formula & space group & system & theory & remark & volume [Å³/atom] & observed \\
\hline
YPd5Si & P4/mmm & - & r2SCAN & - & 16.3 & - \\
Sc5RuIn2 & Pbam & - & r2SCAN & - & 21.5 & - \\
Zr3TeS3Se2 & Cm & - & LDA & - & 23.6 & - \\
Sc4GaN3 & P6_3/mmc & - & r2SCAN & - & 13.5 & - \\
AuRhSe2 & R-3m & - & vdW-DF-C09 & - & 22.0 & - \\
InGaAl4N6 & Cm & - & vdW-DF3-opt2 & - & 11.5 & - \\
Y2Rh4Al3Ga & Amm2 & - & PBEsol & - & 17.4 & - \\
Bi4NiS7 & C2/m & - & r2SCAN & - & 24.1 & - \\
Fe4OF7 & Cmc2_1 & - & r2SCAN+U & - & 12.0 & - \\
RhPt2Cu4Ni & I4/mmm & - & PET-OMat-S (machine-learned potential) & - & 13.1 & - \\
1T-HfS2 & P-3m1 & +2.4% uniaxial strain along [1-100] & r2SCAN+D3(BJ) & - & 22.5 & - \\
CrSi2 & Fddd & +2% biaxial strain in the (001) plane & rev-vdW-DF2 & - & 12.1 & unstrained CrSi2 (P6422): volume 12.02 Å³/atom (diffraction) \\
ordered Mg0.25Zn0.75Pt & I4/mmm & - & r2SCAN & - & 14.5 & - \\
HgZr4S8 & R-3m & - & r2SCAN+rVV10 & - & 28.6 & - \\
Y3NiAl3Ge2 & P-62m & - & PET-OMat-S (machine-learned potential) & - & 19.4 & volume 19.31 Å³/atom (diffraction) \\
Sc3FeSi3 & Pnma & - & r2SCAN & - & 16.8 & - \\
LuMn0.25Ni0.75O3 & Pnma & random substitutional alloy & r2SCAN+U & - & 10.4 & - \\
Cu10InSn & C2/m & -2.4% biaxial strain in the (010) plane & HSE12s & - & 13.5 & - \\
Ta5Si3N & P63/mcm & - & r2SCAN & - & 14.3 & - \\
CaLa2Pd4Ga3 & P-4m2 & - & r2SCAN & - & 21.0 & - \\
HfSnO4 & C2/m & - & r2SCAN & - & 14.2 & - \\
Ti2TaNi & Ama2 & - & PBEsol & - & 14.9 & - \\
C12H11N3 & P21 & - & r2SCAN+rVV10 & - & 9.3 & - \\
Ti4CoAg & P4/mmm & - & r2SCAN & - & 15.8 & - \\
Ag5Al6 & Immm & - & MACE-MPA-0 (machine-learned potential) & doubtful: it relaxed to a cell whose proportions differ from the given one's by over 8% & 17.4 & - \\
thorium oxysulfide & P4/nmm & - & r2SCAN & - & 17.9 & volume 17.66 Å³/atom (diffraction) \\
Pb2SnS2Te & P3m1 & - & PBEsol & - & 27.3 & - \\
Ca2ZrS2Se2 & I4/mmm & pressure: 2 GPa & PBEsol & - & 24.4 & - \\
CuMg2InS4 & I-42m & - & r2SCAN & - & 21.9 & - \\
Cr5Rh6As & Immm & - & r2SCAN & - & 13.7 & - \\
CaNiO2 & P4/mmm & pressure: 8 GPa & rigid-ion Morse (force field) & doubtful: it relaxed to a cell whose proportions differ from the given one's by over 8% & 11.4 & - \\
cadmium sulphide & P6_3/mmc & - & r2SCAN+rVV10 & - & 20.1 & CdS (F-43m): volume 24.81 Å³/atom (diffraction) \\